{"formula": "ErSi2Ni10 (P4/nmm, 26 atoms per cell, diffraction)", "source": "measured", "cell volume [Å³]": 311}
{"formula": "UAl3 (AuCu3 type, Pm-3m, Z = 1, 298 K, vapor-phase reaction product)", "source": "measured", "cell volume [Å³]": 78}
{"formula": "Sb2CoO4 (Pb3O4 type, P42/mbc, 28 atoms per cell)", "source": "measured", "cell volume [Å³]": 426}
{"formula": "BN (hexagonal layered, AA' stacking, P63/mmc, Z = 2, 300 K, synchrotron powder XRD)", "source": "measured", "cell volume [Å³]": 36}
{"formula": "Ni3Ta (D022, I4/mmm, 8 atoms per cell)", "source": "measured", "cell volume [Å³]": 98}
{"formula": "BaZnAs2O7 (P21/c, 44 atoms per cell, 293 K, diffraction)", "source": "measured", "cell volume [Å³]": 641}
{"formula": "Mg3Gd (β1 (fcc), Fm-3m, Z = 4, precipitate in Mg alloy matrix)", "source": "measured", "cell volume [Å³]": 405}
{"formula": "SiO2 (C2/c, 48 atoms per cell, diffraction)", "source": "measured", "cell volume [Å³]": 547}
{"formula": "MnO2 (λ (spinel type), Fd-3m, 48 atoms per cell, Li removed by acid leaching)", "source": "measured", "cell volume [Å³]": 520}
{"formula": "K2ZrGe2O7 (C2/c, 48 atoms per cell, diffraction)", "source": "measured", "cell volume [Å³]": 692}
{"formula": "MoC (simple hexagonal, P-6m2, 2 atoms per cell)", "source": "measured", "cell volume [Å³]": 21}
{"formula": "LiNa2AlH6 (cubic perovskite, Fm-3m, 40 atoms per cell)", "source": "measured", "cell volume [Å³]": 403}
{"formula": "TiU2 (C32, P6/mmm, 3 atoms per cell)", "source": "measured", "cell volume [Å³]": 57}
{"formula": "AgI (hexagonal, P63mc, 4 atoms per cell, X-ray diffraction)", "source": "measured", "cell volume [Å³]": 136}
{"formula": "H6C5N3Cl (P21/c, Z = 4, 293 K, diffraction)", "source": "measured", "cell volume [Å³]": 616}
{"formula": "TcSi (FeSi type, P213, 8 atoms per cell)", "source": "measured", "cell volume [Å³]": 108}
{"formula": "LiHoF4 (scheelite, I41/a, Z = 4)", "source": "measured", "cell volume [Å³]": 288}
{"formula": "CsCrH8N2O8 (I-42m, Z = 2, 173 K, diffraction)", "source": "measured", "cell volume [Å³]": 405}
{"formula": "WO3 (α (tetragonal), P4/nmm, Z = 2, phase stable 720 to 900 C)", "source": "measured", "cell volume [Å³]": 108}
{"formula": "BiOCl (PbFCl type, P4/nmm, Z = 2)", "source": "measured", "cell volume [Å³]": 111}
{"formula": "LiH (rock-salt, Fm-3m, Z = 4, single crystal, 299 K, deuteride, 7LiD isotopic composition, x-ray diffraction)", "source": "measured", "cell volume [Å³]": 67}
{"formula": "Be2C (fluorite type, Fm-3m, 12 atoms per cell)", "source": "measured", "cell volume [Å³]": 82}
{"formula": "YB2 (AlB2 type, P6/mmm, 3 atoms per cell)", "source": "measured", "cell volume [Å³]": 36}
{"formula": "H5C3N3O2 (Pbca, Z = 8, 293 K, diffraction)", "source": "measured", "cell volume [Å³]": 953}